{"formula": "Pb3ZnS4", "sg": "Pmm2", "xc": "PET-OMat-S (machine-learned potential)", "volume [A^3/atom]": 26.1}
{"formula": "Sr2AuIn5", "sg": "Cmcm", "xc": "r2SCAN meta-GGA", "volume [A^3/atom]": 28.2}
{"formula": "Ti2Ni2Cu3", "sg": "C2/m", "xc": "r2SCAN meta-GGA", "volume [A^3/atom]": 12.4}
{"formula": "RhAuSn4", "sg": "Pbam", "xc": "r2SCAN meta-GGA", "volume [A^3/atom]": 22.4}
{"formula": "YZn3Cu2", "sg": "Cmmm", "xc": "GGA-PBEsol", "volume [A^3/atom]": 15.4}
{"formula": "Bi2ZnS4", "sg": "C2/m", "xc": "r2SCAN meta-GGA", "volume [A^3/atom]": 23.8}
{"formula": "Hf2Ta2C3", "sg": "C2/m", "xc": "r2SCAN meta-GGA", "volume [A^3/atom]": 13.3}
{"formula": "RbKNaTaSe4", "sg": "I-4", "xc": "MACE-MPA-0 (machine-learned potential)", "volume [A^3/atom]": 35.3}
{"formula": "La6NiZn5", "sg": "Immm", "xc": "r2SCAN meta-GGA", "volume [A^3/atom]": 25.6}
{"formula": "LiIrPt3Zn3", "sg": "R-3m", "xc": "r2SCAN meta-GGA", "volume [A^3/atom]": 13.6}
{"formula": "Li3Ag3P2S8", "sg": "P1", "xc": "r2SCAN meta-GGA", "volume [A^3/atom]": 20.5}
{"formula": "Pb0.233La0.767S", "sg": "Fm-3m", "case": "random mixed crystal", "xc": "r2SCAN+rVV10", "volume [A^3/atom]": 25.6}
{"formula": "Sc2TiTe4", "sg": "C2/m", "xc": "r2SCAN+rVV10", "volume [A^3/atom]": 27.6}
{"formula": "MoN2F4", "sg": "P-1", "xc": "optB88-vdW", "volume [A^3/atom]": 15.8}
{"formula": "Sc2LiAgTe4", "sg": "Ima2", "xc": "r2SCAN meta-GGA", "volume [A^3/atom]": 26.9}
{"formula": "WMoTe2Se2", "sg": "P-3m1", "xc": "r2SCAN+rVV10", "volume [A^3/atom]": 23.0}
{"formula": "L12 VRh3", "case": "-0.8% biaxial strain parallel to (001)", "xc": "r2SCAN+rVV10", "volume [A^3/atom]": 13.3, "experiment": "unstrained VRh3 (Pm-3m): volume = 13.55 Å³/atom (diffraction)"}
{"formula": "SiH3Br", "sg": "Cmc21", "xc": "DFT-LDA", "volume [A^3/atom]": 14.7}
{"formula": "SrMg9Zn2", "sg": "I41/amd", "xc": "r2SCAN meta-GGA", "volume [A^3/atom]": 23.0}
{"formula": "Ca3Ag4Si3", "sg": "Cmc21", "xc": "r2SCAN meta-GGA", "volume [A^3/atom]": 21.7}
{"formula": "La3Ni6P5", "sg": "Pmmn", "xc": "r2SCAN meta-GGA", "volume [A^3/atom]": 16.0}
{"formula": "BaBiCuSe3", "sg": "P21/m", "xc": "r2SCAN+rVV10", "volume [A^3/atom]": 27.7}
{"formula": "Na2Li2SnO4", "sg": "C2/m", "xc": "MACE-MPA-0 (machine-learned potential)", "volume [A^3/atom]": 12.5}
{"formula": "ordered SnGe0.5Si1.5C", "sg": "Pmm2", "xc": "r2SCAN meta-GGA", "volume [A^3/atom]": 18.1}
{"formula": "YSAt", "sg": "P21/m", "xc": "PET-MAD-S 1.6 (machine-learned potential)", "volume [A^3/atom]": 35.7}
{"formula": "Bi3AuO7", "sg": "C2221", "xc": "r2SCAN meta-GGA", "volume [A^3/atom]": 14.5}
{"formula": "ordered Sc3Ta0.5Nb0.5O", "sg": "Fm-3m", "xc": "MS-PBEl", "volume [A^3/atom]": 17.6}
{"formula": "ThCu2Sb2", "sg": "P-3m1", "case": "+0.75% biaxial strain parallel to (0001)", "xc": "r2SCAN meta-GGA", "volume [A^3/atom]": 23.8}
{"formula": "Ti12CO3N2", "sg": "Cmm2", "case": "at 2.5 GPa", "xc": "r2SCAN+rVV10", "volume [A^3/atom]": 12.1}
{"formula": "Ce2Fe17C3", "sg": "R-3m", "xc": "r2SCAN meta-GGA", "volume [A^3/atom]": 12.7}
{"formula": "Cu2HgO3", "sg": "R-3m", "xc": "SevenNet-0 (machine-learned potential)", "volume [A^3/atom]": 11.9}
{"formula": "DyVO4", "sg": "I41/amd", "xc": "r2SCAN meta-GGA", "volume [A^3/atom]": 13.3, "experiment": "volume = 13.42 Å³/atom (diffraction)"}